{"formula": "BeInGaF4", "sg": "Pnma", "xc": "hybrid DFT (HSE06)", "theoretical energy band gap [eV]": 2.75}
{"formula": "ScAlN2", "sg": "P3m1", "xc": "hybrid DFT (HSE06)", "theoretical energy band gap [eV]": 4.08}
{"formula": "CaZn2P2", "sg": "P-3m1", "xc": "PBEsol0", "theoretical energy band gap [eV]": 2.07}
{"formula": "CdGeTeO6", "sg": "P312", "xc": "hybrid DFT (HSE06)", "theoretical energy band gap [eV]": 3.87}
{"formula": "BaPb(CO3)2", "sg": "Pmn21", "xc": "DFT (r2SCAN)", "theoretical energy band gap [eV]": 4.37}
{"formula": "M'-YTaO4", "sg": "P2/c", "xc": "hybrid DFT (HSE06)", "theoretical energy band gap [eV]": 5.60, "observed": "band gap 5.1 eV (powder, absorption edge and luminescence excitation)"}
{"formula": "layered LiCoO2", "sg": "R-3m", "case": "at 3 GPa", "xc": "DFT (PBEsol)", "remark": "doubtful", "theoretical energy band gap [eV]": 1.12}
{"formula": "GaGeTe", "sg": "R-3m", "xc": "an optimally tuned hybrid with spin-orbit coupling", "theoretical energy band gap [eV]": 0.81}
{"formula": "InAlN2", "sg": "R3m", "case": "+1.6% biaxial strain in the (0001) plane", "xc": "DFT (PBEsol)", "theoretical energy band gap [eV]": 0.82, "observed": "Al0.5In0.5N (alloy, wurtzite, P63mc): optical gap 2.56 eV (film, sputtered on sapphire, degenerate n-type 10^20-10^21 cm-3, Burstein-Moss shifted)"}
{"formula": "LaTh2O4N", "sg": "R3m", "xc": "an optimally tuned hybrid with spin-orbit coupling", "theoretical energy band gap [eV]": 4.13}
{"formula": "CrCoB2", "sg": "Amm2", "xc": "DFT (PBEsol)", "theoretical energy band gap [eV]": 0.00}
{"formula": "MgIn2Se4", "sg": "P-42m", "xc": "r²SCAN+rVV10", "theoretical energy band gap [eV]": 1.59}
{"formula": "InVF3", "sg": "Pm-3m", "xc": "r²SCAN+U", "theoretical energy band gap [eV]": 1.43}
{"formula": "dolomite-type BaTi(BO3)2", "xc": "DFT (PBEsol)", "theoretical energy band gap [eV]": 2.61}
{"formula": "CaMgS2", "sg": "R-3m", "xc": "hybrid DFT (HSE06)", "theoretical energy band gap [eV]": 3.78}
{"formula": "alpha-quartz SiO2", "sg": "P3221", "case": "-1.2% biaxial strain in the (10-10) plane", "xc": "AM05", "theoretical energy band gap [eV]": 5.63, "observed": "unstrained SiO2 (quartz, P3121): band gap 9.0 eV (approximate)"}